Task: estimate the r²SCAN+rVV10 result for monoclinic BiS2 (space group C2/m).
Answer: lowest optical vibration at Γ 27 cm⁻¹, highest vibration at Γ, with the longitudinal shift 494 cm⁻¹ and mean frequency of the polar vibrations 79 cm⁻¹

Experiment gives BeTe (F-43m) a band gap of 2.8 eV.
Q: What does HSE06@PBE give for cubic BeTe (space group F-43m)?
A: The computed band gap is 2.57 eV.

Task: estimate the HSE result for monoclinic Zn2GaTe3I (space group Cm).
Answer: computed band gap 1.83 eV

Task: estimate the r²SCAN result for hexagonal ScPdBe (space group P6_3/mmc) (nonmagnetic calculation).
Answer: computed band gap 0.00 eV

Task: estimate the HSE result for tetragonal Na3AgSe2 (space group P-4m2).
Answer: net moment 0.00 μB per atom

Task: estimate the PET-OMat-S (machine-learned potential) result for tetragonal Hf4NbN5 (space group I4/mmm) ((100) in-plane biaxial strain of +2.4%, no out-of-plane cell relaxation).
Answer: energy relative to the unstrained cell 23.49 meV/atom and mean in-plane stress, positive in tension 12.82 GPa

Task: estimate the r²SCAN result for tetragonal RhPdH4 (space group P4/mmm).
Answer: lowest plasma frequency of any direction 5.29 eV, highest plasma frequency of any direction 5.47 eV, root-mean-square Fermi velocity 6.26 10⁵ m/s, resistivity times mean free path 11.2 10⁻¹⁶ Ω m², resistivity times mean free path, along the best axis 11.2 10⁻¹⁶ Ω m² and resistivity times mean free path, along the worst axis 11.3 10⁻¹⁶ Ω m²

As measured, unstrained ZrW2 (Fd-3m) has a volume of 18.51 Å³/atom (diffraction).
Task: estimate the MACE-MPA-0 (machine-learned potential) result for ZrW2 (space group Fd-3m) (+1% biaxial strain in the (110) plane).
Answer: volume 19.0 Å³ per atom

Task: estimate the AM05 result for rhombohedral Ti2CAs (space group R-3m).
Answer: computed band gap 0.00 eV

Q: What does PBEsol with the coupling to phonons give for LaPd2H2 (space group P6/mmm)?
A: The Sommerfeld coefficient γ is 5.88 mJ/(mol K²).

Q: What does r²SCAN give for a neutral vacant oxygen site (VO) in trigonal CaZrTeO6 (space group P312)?
A: The change of the net moment by a vacancy is 0.00 μB.

Task: estimate the DD-r²SCANH with spin-orbit coupling result for tetragonal BaZnAsF (space group P4/nmm).
Answer: computed band gap 1.21 eV

Q: What does r²SCAN, from the optical spectrum give for tetragonal CsMg4SnSb2 (space group P4/mmm) (wavelength: 633, thickness: 10)?
A: The plasma energy of the free electrons is 2.24 eV.

When CsCl (Fm-3m) is measured, the refractive index is 1.543 (rock-salt, at 486 nm, high-temperature phase). When CsCl (Pm-3m) is measured, the electronic permittivity is 2.62 (square of refractive index).
Q: What does GGA-PBEsol give for rock-salt CsCl?
A: The mean electronic relative permittivity is 2.505, the long-wavelength refractive index (mean over directions) is 1.583 and the birefringence (extraordinary less ordinary index) is 0.000.

Q: What does r²SCAN linear response give for rhombohedral Cs2Fe2O3Se (space group R32) (transition: Néel)?
A: The Curie-Weiss temperature by linear response is -1689 K, the magnon bandwidth by linear response is 208 meV and the magnon speed by linear response is 71.8 km/s.

Task: estimate the r²SCAN result for tetragonal LaPdAuSn2 (space group P4/nmm).
Answer: net moment 0.00 μB per atom

Task: estimate the r²SCAN+D4 result for rhombohedral AuCN (space group R3m).
Answer: net moment 0.00 μB per atom

Q: What does r²SCAN give for hexagonal Zr3Nb2Si3B (space group P6_3/mcm)?
A: The net moment is 0.00 μB per atom.

Q: What does MACE-MPA-0 (machine-learned potential) give for trigonal BeCdSSe (space group P3m1) (remark: without LO-TO splitting)?
A: The top optical phonon is 517 cm⁻¹.

Q: What does GW (G0W0 from HSE06) give for orthorhombic K2PdBrF3 (space group Pma2)?
A: The computed band gap is 5.33 eV.

Task: estimate the PET-OMAD-S (machine-learned potential) result for NaCl-type CaSe (at a pressure of 2 GPa).
Answer: longitudinal speed of sound in a polycrystal 5.105 km/s, transverse speed of sound in a polycrystal 2.953 km/s and elastic Debye temperature 336.9 K

Experimentally, BP (zincblende, F-43m) has an electron mass of 0.67 m_e (300 K).
Q: What does rev-vdW-DF2 give for hexagonal BP (space group P-6m2)?
A: The mean electron mass is 0.34 electron masses.

Q: What does LDA give for MgNi2Sn (space group Fm-3m)?
A: The density of states within about 0.2 eV of the Fermi level is 0.466 states/eV per atom, the mean Fermi velocity is 6.837 10⁵ m/s, the shear modulus (Hill average) is 56.97 GPa, the Young's modulus (Hill average) is 150.9 GPa, the elastic constant C11 is 179.0 GPa and the elastic constant C12 is 125.3 GPa.

Q: What does AM05 give for monoclinic CsBSe3 (space group P2_1/c)?
A: The energy of formation is -0.59 eV per atom.

Q: What does r²SCAN give for Li3VO4 (space group I-42m)?
A: The density is 2.69 g/cm³ and the cohesive energy is 5.13 eV/atom.

Q: What does LDA give for a 2D form of CoI2 (double layer, interlayer rotation 180°, I over a subsurface I site)?
A: The density of states within about 0.2 eV of the Fermi level is 0.896 states/eV per atom, the spin polarisation near the Fermi level is 90.83 % and the largest spin moment on one atom is 0.847 μB.

Task: estimate the GGA-PBEsol result for tetragonal ScCuAs2 (space group P4/nmm) (wavelength: 1550, thickness: 10).
Answer: least plasma energy over polarisations 2.41 eV, ratio of the second-greatest to the greatest of the three principal plasma energies 1, reflectance at 1550 nm 72 %, plasmonic quality −ε1/ε2 at 1550 nm 0.81, lightness L* 77 and redness a* 2

Task: estimate the r²SCAN result for monoclinic Li4AgSbS4 (space group P2_1/m).
Answer: density 3.33 g/cm³, energy above competing phases 50 meV/atom and cohesive energy 3.32 eV/atom

Q: What does GGA-PBE give for triclinic ordered AgTe0.625Se0.375 (space group P1)?
A: The energy above competing phases is 19 meV/atom.

When unstrained LiPN2 (I-42d) is measured, the volume is 9.31 Å³/atom (diffraction).
Task: estimate the r²SCAN result for tetragonal LiPN2 (space group I-42d) (uniaxial strain ∥ [100]: +1%).
Answer: volume 9.3 Å³ per atom

Task: estimate the GGA-PBE result for monoclinic ordered Hf0.5Zr0.5Cl4 (space group P2) (remark: doubtful: it includes the strain energy of another functional's geometry).
Answer: energy of mixing from HfCl4 and ZrCl4 in the P2/c structure -0.210 meV/atom

Experimentally, TeO2 (P41212) has a volume of 14.70 Å³/atom (diffraction).
Q: What does r²SCAN give for orthorhombic TeO2 (space group Pbcn)?
A: The volume is 16.0 Å³ per atom.